Q: What does r²SCAN give for LaSnSr (P63/mmc)?
A: The energy of formation is -0.65 eV/atom.

Q: What does r2SCAN+U give for CoMn2SiO4 (Cm)?
A: The net moment is 0.00 μB/atom.

Q: What does r2SCAN+rVV10 give for CsSbSiS4 (P21/m)?
A: The nearest neighbours (Si–S) is 2.06 Å, the nearest neighbours (Sb–S) is 2.51 Å and the nearest neighbours (Cs–S) is 3.43 Å.

Task: estimate the r2SCAN+rVV10 result for bilayer 3R-MoS2 (remark: this method failed a lab check: work of separation).
Answer: work of separation 0.342 J/m²

Q: What does r²SCAN give for BaCuZn2 (R3m)?
A: The calculated band gap is 0.00 eV.

Q: What does r2SCAN+SOC give for La3MnGaSe7 (P63)?
A: The magnetic anisotropy constant is -0.068 MJ/m³ and the magnetic anisotropy energy is -0.13 meV per magnetic atom.

Q: What does r²SCAN give for Ge3N4Zn3 (P1)?
A: The net moment is 0.00 μB/atom.

Q: What does r2SCAN+rVV10 give for (C6H6O2)(C10H2N4) (P-1)?
A: The energy above hull is 347 meV/atom, the cohesive energy is 5.52 eV/atom and the density is 1.50 g/cm³.

Q: What does r2SCAN+rVV10 give for amorphous carbon (2.484 g/cc) (remark: a learned potential made the glass; this method failed its lab check; its conductivities tend to be low)?
A: The Allen-Feldman thermal conductivity (600 K) is 3.15 W/(m K).

Task: estimate the r²SCAN result for La4Rh3Zn (Pmm2).
Answer: unscreened plasma energy of free electrons 3.46 eV, least unscreened plasma energy over polarisations 3.16 eV, lowest plasmon 10.96 eV, sunlight absorbed by an opaque piece 42 %, daylight through a 10 nm film 22 % and width of hyperbolic range 0.00 eV

Q: What does r2SCAN+rVV10 give for BaHgBr4 (I41/a)?
A: The distance to the next valence band is 0.00 eV.

Task: estimate the HSE06+SOC result for the InAs/In0.75Ga0.25As heterojunction (substrate: InAs(001)).
Answer: electron barrier from the first layer into the second 0.00239 eV, hole barrier from the first layer into the second -0.0766 eV, calculated first layer's gap 0.300 eV and calculated second layer's gap 0.226 eV

In experiments on unstrained Si2N2O (Cmc21), the volume is 11.76 Å³/atom (diffraction).
Task: estimate the r²SCAN result for Si2N2O (Cmc21) (+4.5% biaxial strain in the (001) plane).
Answer: volume 12.7 Å³/atom

Task: estimate the r2SCAN+rVV10 result for a random mixed crystal of Zn0.857Ge0.143Te (F-43m).
Answer: volume 28.9 Å³/atom

Q: What does r²SCAN give for the alpha-zinc thioaluminate (100) surface (terminated by half a plane of Zn, with 2 S beneath, from the bulk band edges)?
A: The surface ionization energy is 6.57 eV.

Q: What does PBE0-1/3 give for InN4ScY2 (Pmm2) (-3.6% strain along the [001] axis, no transverse cell relaxation)?
A: The calculated band gap is 3.12 eV.

Q: What does r²SCAN give for InPd6Pt (C2/m)?
A: The energy of formation is -0.26 eV/atom.

Q: What does r2SCAN+rVV10 with HSE06 band edges give for an In-on-Cd substitution in CdMg2S2Se (Cmc21) (growth conditions giving the lowest defect formation energy) (remark: further charges may be stable)?
A: The formation energy with Fermi level at valence band top (charge +1) is -1.90 eV and the formation energy with Fermi level at valence band top (charge -1) is 4.12 eV.

Task: estimate the r²SCAN result for SSc4Se5 (C2/m).
Answer: plasma frequency 0.42 eV, rms Fermi velocity 2.06 ×10⁵ m/s, resistivity times mean free path 612 ×10⁻¹⁶ Ω m², lowest plasma frequency 0.31 eV, highest plasma frequency 0.46 eV and resistivity times mean free path along best axis 496 ×10⁻¹⁶ Ω m²

Task: estimate the r²SCAN result for Zr6BiSb (Pm-3).
Answer: volume 22.5 Å³/atom

Q: What does r²SCAN give for Au2IrLa5 (Pbam)?
A: The resistivity times mean free path along worst axis is 31.9 ×10⁻¹⁶ Ω m².

Q: What does r2SCAN+D3(BJ) give for Ba2O8Sr4Zr (I4/mmm)?
A: The mean electronic relative permittivity is 3.498, the long-wavelength refractive index (mean over directions) is 1.870 and the birefringence (extraordinary less ordinary index) is -0.001.

Task: estimate the r²SCAN result for Ir2PtRh9 (P4/mmm).
Answer: colour CIELAB (L*) 92, colour CIELAB (a*) -1, colour CIELAB (b*) 3 and colour CIELAB (C*) 3

Task: estimate the r2SCAN+U result for Rb2Mn(SeO4)2·6H2O (P21/c).
Answer: calculated least direct gap 3.05 eV

Task: estimate the r2SCAN+rVV10 result for the IrS8Sn3 (10-17) surface (R-3m) (terminated by S (out of 3 S), with 2 S (out of 3 S), 2 Sn, S (out of 3 S) and S beneath).
Answer: work function 5.35 eV

Task: estimate the HSE06+SOC result for free carriers (electrons) in 3R-molybdenum ditelluride.
Answer: Seebeck coefficient at 600 K (doping 1e+18 per cm³) -696 μV/K, Seebeck coefficient at 600 K (doping 1e+19 per cm³) -498 μV/K, Seebeck coefficient at 600 K (doping 1e+20 per cm³) -305 μV/K and Seebeck coefficient at 600 K (doping 1e+21 per cm³) -133 μV/K

Task: estimate the r²SCAN result for Au4InZr5 (P4/mmm).
Answer: colour CIELAB (L*) 74, colour CIELAB (a*) 3, colour CIELAB (b*) 6 and colour CIELAB (C*) 7

Task: estimate the r²SCAN result for AgHg3SbO6 (R-3c).
Answer: highest polar longitudinal frequency 661 cm-1

Q: What does r2SCAN+SOC give for holes in KNOF2 (Pnma) (remark: The holes are so heavy that they may hop rather than move in bands, which the calculation assumes)?
A: The highest power factor over relaxation time (300 K) is 9.8 ×10¹⁰ W/(m K² s), the highest power factor over relaxation time (600 K) is 8.7 ×10¹⁰ W/(m K² s) and the highest power factor over relaxation time (900 K) is 7.6 ×10¹⁰ W/(m K² s).

Q: What does r²SCAN give for Ba2IrO6Yb (Fm-3m) (temperature: 300 K)?
A: The frequency below which heat is carried in 100 nm grains (50%) is 118 cm-1 and the frequency below which heat is carried in 100 nm grains (90%) is 218 cm-1.

Task: estimate the r²SCAN result for Ga2NiRh3 (P4/mmm).
Answer: field gradient Vzz (Ni) -3.46 ×10²¹ V/m², field gradient's asymmetry (Ni) 0.00, quadrupole coupling size (Ni) 13.6 MHz, highest NQR line (Ni) 6.78 MHz, field gradient Vzz (Ga) -0.82 ×10²¹ V/m² and field gradient's asymmetry (Ga) 0.00

Task: estimate the rVV10 result for Se5Sn3Te (R3) (ε_biax = -0.75% in the (0001) plane).
Answer: lowest optical phonon at the zone centre (negative if imaginary) 48.30 cm⁻¹